Simulation summary

Within SOGGA, ilmenite-type ZnSiO₃ (+2.4% [0001] uniaxial strain) is found to have an atomic volume of 9.1 Å³/atom. In the lab, unstrained ZnSiO3 (C2/c) shows a volume of 11.05 Å³/atom (diffraction).

BeZn₈In₇P₈S₈ in R3m, No. 160 was studied in B3LYP, where its atomic volume equals 23.2 Å³/atom.

Ag2Sc2S3Se in C2 was studied in PBEsol, where its atomic volume equals 24.0 Å³/atom.

Mg₂Cd₃Se₃Te₂ in R3m, No. 160 (-3.6% [0001] uniaxial strain) was studied in r2SCAN, where its atomic volume equals 30.0 Å³/atom.

Within r²SCAN+D3(BJ)-ATM, Ta₅W₂ in R3̄m, No. 166 is found to have an atomic volume of 17.2 Å³/atom.

Within r²SCAN+rVV10, Cr₁₅Ta₁₆WO₈₈ in R3m, No. 160 is found to have an atomic volume of 14.1 Å³/atom.

ThCu₂P₂ in P3̄m1, No. 164 was studied in r2SCAN, where its atomic volume equals 18.1 Å³/atom. As measured, it has a volume of 18.18 Å³/atom (diffraction).

Within r2SCAN, MoFeNi in C2/m, No. 12 is found to have an atomic volume of 12.5 Å³/atom.

Ba₂SrSc in P4mm, No. 99 was studied in r²SCAN+SOC, where its atomic volume equals 49.7 Å³/atom.

Within r2SCAN, Cu23O12 in P-1 is found to have an atomic volume of 12.7 Å³/atom.

YBiTe₃ in P2₁/m, No. 11 was studied in r²SCAN+rVV10, where its atomic volume equals 36.0 Å³/atom.

Within HSE06, RuB in P-6m2 is found to have an atomic volume of 9.9 Å³/atom.

Within OFR2, LuAg2 in I4/mmm is found to have an atomic volume of 19.6 Å³/atom.

Within r2SCAN, Sc₃Cu₂Si₄ in C2/m, No. 12 is found to have an atomic volume of 15.9 Å³/atom.

Within r²SCAN-L, In₃GaP₂As₂ in Amm2, No. 38 is found to have an atomic volume of 25.8 Å³/atom.

Be₂Cd₂ZnHgS₆ in Cm, No. 8 was studied in r²SCAN+SOC, where its atomic volume equals 20.6 Å³/atom.

La₆InBi₂Te₃ in C2/m, No. 12 was studied in r²SCAN+rVV10, where its atomic volume equals 35.1 Å³/atom.

Zr₆FeAl₂ in P6̄2m, No. 189 was studied in EAM (force field) (remark: doubtful: it relaxed to a cell whose proportions differ from the given one's by over 8%), where its atomic volume equals 20.3 Å³/atom. Measurements on Zr6FeAl2 (P-62m) find a volume of 20.29 Å³/atom (diffraction).

Within r²SCAN+D3(BJ), C5FeO5 in C2/c (-1.2% biaxial strain in the (100) plane) is found to have an atomic volume of 14.8 Å³/atom. In experiments on unstrained C5FeO5 (C2/c), the volume is 16.01 Å³/atom (diffraction).

Within r2SCAN, Sc5Te3 in P63/mcm is found to have an atomic volume of 22.7 Å³/atom.

In₄S₂Te₃Se in P1, No. 1 (ε_biax = -2% in the (010) plane) was studied in PBEsol, where its atomic volume equals 30.4 Å³/atom.

Within HSE06, D019 Mn₃Sn is found to have an atomic volume of 18.4 Å³/atom. In the lab, it shows a volume of 15.77 Å³/atom (diffraction).

Within r2SCAN, ScMgAuHg in F-43m is found to have an atomic volume of 19.4 Å³/atom.

Within r2SCAN, HfTi3Fe4 in P4/mmm is found to have an atomic volume of 13.3 Å³/atom.

Rh₄CuAl₃ in R3̄m, No. 166 (-0.5% [11̄00] uniaxial strain) was studied in PET-MAD-S 1.6 (machine-learned potential), where its atomic volume equals 13.1 Å³/atom.

Within r2SCAN, BaAgZnSn2 in I-4m2 is found to have an atomic volume of 26.5 Å³/atom.

Within r2SCAN, Sc2Fe3Ir in R-3m (spins parallel) (remark: doubtful) is found to have an atomic volume of 15.3 Å³/atom.

CuCo₅ in Cmmm, No. 65 (ε_biax = +0.75% in the (100) plane) was studied in r2SCAN, where its atomic volume equals 11.0 Å³/atom.

CsFe₂P₅O₁₆ in Pc, No. 7 was studied in r²SCAN+U, where its atomic volume equals 14.2 Å³/atom.

Co₃AgCu₄ in Cm, No. 8 was studied in PET-OMat-S (machine-learned potential), where its atomic volume equals 12.3 Å³/atom.

Within r2SCAN, Li5PuSe4 in Immm is found to have an atomic volume of 21.8 Å³/atom.

YGeAsO₆ in P312, No. 149 was studied in HSE06, where its atomic volume equals 11.2 Å³/atom.